Computed values

With r2SCAN+rVV10, we obtain for C18H14N4O2 (P-1) a principal EFG component Vzz at the O site of -15.8 ×10²¹ V/m², an EFG asymmetry parameter η at the O site of 0.13, an abs(CQ) for O of 9.80 MHz and a highest zero-field quadrupole resonance frequency of the O nuclei of 2.93 MHz.
Calculations on Mg2LaZn3 (P6/mmm) with PET-OMat-S (machine-learned potential) yield a lowest ω_opt(Γ) (< 0 if imaginary) of 42.35 cm-1.
Calculations on NaHClBr (Cm) (+0.75% (100) biaxial strain) with DFT-PBEsol yield a strain energy per atom of 0.073 meV per atom and a direction-averaged in-plane stress σip (positive for tension) of 0.069 GPa.
With r2SCAN+D4, we obtain for ZrTe3 (P21/m) a cell volume per atom of 29.9 Å3/atom. As measured, it has a volume of 28.95 Å³/atom (293 K, diffraction).